Simulation summary

At the r2SCAN meta-GGA level, YVIr2Al (space group I-4m2) shows a lowest zone-center optical phonon frequency (negative if imaginary) of 109.7 cm^-1.
According to r²SCAN+U, Ca2Cr3O8 (space group P-1) (at 600 K) has a cubic anharmonic force as a percentage of the harmonic force at classical thermal displacements of 21, a 100 × τ_4ph⁻¹/τ_total⁻¹ for heat-carrying modes of 7 and a percent of lattice heat conduction due to interband phonon tunneling of 13.
At the HSE06 hybrid DFT level, O₅V₂Zr (space group Cmcm) shows a calculated minimum vertical gap between the valence and conduction bands of 3.11 eV and a calculated density of 4.62 g/cc.
According to r²SCAN shifted to the HSE06 gap, CrGe₂S₁₄Y₆ (space group P1) has a calculated absorption onset relative to the band gap of 0.02 eV, a lowest photon energy with direct absorption coefficient α_dir ≥ 10 μm⁻¹ of 4.19 eV, a direct optical absorption coefficient α at λ = 589 nm of 2.9 per μm and a η_max of an ideal 0.5 μm thick solar cell (direct transitions only) of 23.5 %.
Measurements on RuSe2 (Pa-3) find a formation enthalpy of -161.5 kJ/mol (pyrite type, 298 K). At the vdW-DF2 level, RuSe2 (space group Pa-3) shows a formation energy per atom of -0.32 eV per atom.
At the r²SCAN+rVV10 level, GeMgNi (space group Pnma) shows a bulk modulus of 110 GPa.
At the GGA-PBEsol level, Rh2MnSb (space group I4/mmm) shows an electron-phonon resistivity at 300 K of 14.0 uOhm cm.
According to r2SCAN meta-GGA, As₄La₂NiPd₃ (space group P4̄m2) has a free-carrier plasma energy without interband screening of 3.79 eV, a minimum unscreened plasma energy over polarizations of 2.63 eV, an energy of the lowest plasmon mode of 14.56 eV, a percentage of solar radiation absorbed by an opaque slab of 46 %, a luminous transmittance of a 10 nm thick film of 32 % and a bandwidth of hyperbolic dispersion of 0.00 eV.
According to GGA-PBEsol, Sc6SiGeS4 (space group Pmmn) (2 + 2 superlattice) has a calculated energy band gap of 0.00 eV.
At the GGA-PBEsol level, Ge₇Pb₃Si₄ (space group R3m) shows a lowest zone-center optical phonon frequency (negative if imaginary) of 21.52 cm^-1.
According to PET-OMat-S (machine-learned potential), I₆InK₂Tl (space group R3) (remark: without LO-TO splitting) has a highest Γ-point phonon frequency of 116 cm^-1.
According to r2SCAN meta-GGA, VFe6Co (space group P4/mmm) has a (ρλ)_max (worst transport axis) of 13.9 ×10⁻¹⁶ Ω m² and a transport spin polarization Pt of 18 %.
At the r²SCAN+rVV10 level, CuIn₂SSe₃ (space group P1) shows an abs. cross section per particle volume (small sphere in water, 400–700 nm) of 4.8 μm²/μm³ and an abs. cross section per particle volume (small sphere in water, 700–1350 nm) of 14 μm²/μm³.
At the r2SCAN meta-GGA level, Ag3Au4In2 (space group C2/m) shows a reflectivity (450 nm) of 66 %, a reflectivity (550 nm) of 75 %, a reflectivity (633 nm) of 80 % and a reflectivity (650 nm) of 80 %.
According to r²SCAN+D3(BJ)-ATM, Cs2CdS2 (space group Ibam) (+1.6% biaxial strain in the (010) plane, other dimensions held) has a mean electronic dielectric constant ε∞ of 3.710 and a n_avg (long-wavelength limit, mean over directions) of 1.926.
At the r2SCAN meta-GGA level, the Mn₄Nb₅P₄ (110) surface (space group I4/m) (terminated by a half layer of Nb over Nb and P) shows a γ_surf of 2.71 J m⁻².
At the r2SCAN meta-GGA level, Cu₂O₂₄P₆TeTi₃ (space group R3) shows a number of electrons in occupied 5s states per Te atom of 1.7, a Te 5s-band center vs. VBM (occupied states) of -9.88 eV, a number of electrons in occupied 5p states per Te atom of 1.6, a Te 5p-band center vs. VBM (occupied states) of -8.70 eV, a number of electrons in occupied 2p states per O atom of 5.0 and an O 2p-band center vs. VBM (occupied states) of -5.48 eV.
At the r²SCAN+rVV10 level, Al₇Ga₆Sb₁₃ (space group R3) shows a calculated density of 4.85 g/cc, an E_compound − E_competing phases of 3 meV per atom and a cohesive energy per atom of 3.33 eV per atom.
Experimentally, unstrained InAs (F-43m) has a volume of 27.79 Å³/atom (diffraction). At the PET-MAD-S 1.6+D3(BJ) (machine-learned potential) level, wurtzite indium arsenide (+0.8% uniaxial strain along [0001]) shows a volume per atom of 28.1 Å3/atom.
At the r2SCAN meta-GGA level, AgO₈S₂Zn (space group C2/m) shows a m*h,b of 1.4 m_0, an effective mass of holes at an angle of 22° to [101] of 1.5 m_0 and an effective mass of holes at an angle of 13° to [101̄] of 2.3 m_0.
At the r2SCAN meta-GGA level, Ca2Pt4Ge3Si (space group P-4m2) shows a number of electrons in occupied 5d states per Pt atom of 9.0, a mean energy of the filled platinum 5d states measured from the Fermi level of -4.08 eV, a number of electrons in occupied 4s states per Ge atom of 1.5, a mean energy of the filled germanium 4s states measured from the Fermi level of -9.33 eV, a number of electrons in occupied 4p states per Ge atom of 3.1 and a mean energy of the filled germanium 4p states measured from the Fermi level of -3.99 eV.
According to r2SCAN meta-GGA, Sr2Pt3Al5 (space group Cmc21) has a DOS at EF with SOC of 0.46 per eV per atom.
According to r²SCAN+rVV10, Sb₂Se₃ (antimony selenide) (space group C2/m) has a number of electrons in occupied 5s states per Sb atom of 1.9, a Sb 5s-band center vs. VBM (occupied states) of -8.56 eV, a number of electrons in occupied 5p states per Sb atom of 2.5, a number of electrons in occupied 4p states per Se atom of 4.4 and a Se 4p-band center vs. VBM (occupied states) of -2.81 eV.
At the r2SCAN meta-GGA level, SrRuSi (space group P4/nmm) shows a perceptual lightness L* of 63, a CIELAB a* (+ red, − green) of 2, a colour coordinate b* of -5 and a CIELAB chroma C* of 5.
According to r²SCAN+rVV10, Br₆Cd₂CsLi (space group C2/c) has a ⟨q_Bader⟩(Cs) of 0.85 e, a ⟨q_Bader⟩(Li) of 0.92 e, a ⟨q_Bader⟩(Cd) of 1.07 e and a ⟨q_Bader⟩(Br) of -0.65 e.
According to r²SCAN+rVV10, As₂Ba₂Zn (space group P2₁/c) has a number of electrons in occupied 4p states per As atom of 4.8 and an As 4p-band center vs. VBM (occupied states) of -1.22 eV.
According to r²SCAN+rVV10, S₂Se₃Sn₄ (space group C2/m) has a (ρλ)_max (worst transport axis) of 48.5 ×10⁻¹⁶ Ω m².
At the r2SCAN meta-GGA level, AlFO₃Sr₂ (space group P4/nmm) (remark: without LO-TO splitting) shows a highest Γ-point phonon frequency of 715 cm^-1.
At the r2SCAN meta-GGA level, Cd₂Se₃Zn (space group P3m1) (-1% uniaxial strain along [0001]) shows a volume per atom of 26.6 Å3/atom.
According to r²SCAN+rVV10, Cu₂MnSiTe₄ (space group I4̄2m) (at 600 K) has a lattice thermal conductivity κL in the a direction of 2.9 W m⁻¹ K⁻¹, a lattice contribution to the b-axis thermal conductivity of 2.9 W m⁻¹ K⁻¹ and a lattice thermal conductivity along the c axis of 2.5 W m⁻¹ K⁻¹.
At the r2SCAN meta-GGA level, CoGa₄Ti₅ (space group P4/mmm) shows a Fermi-level DOS projected onto Ti 3d orbitals (per eV per Ti atom) of 0.99, a Fermi-level DOS projected onto Co 3d orbitals (per eV per Co atom) of 0.32, a Fermi-level DOS projected onto Ga 4s orbitals (per eV per Ga atom) of 0.013 and a Fermi-level DOS projected onto Ga 4p orbitals (per eV per Ga atom) of 0.11.
At the r²SCAN with HSE06 band edges level, a Mo atom occupying a vanadium lattice site (Mo_V) in gurimite (barium orthovanadate) shows a photoluminescence linewidth at 300 K for recombination of a valence-band hole with the defect in charge state 0 of 0.79 eV.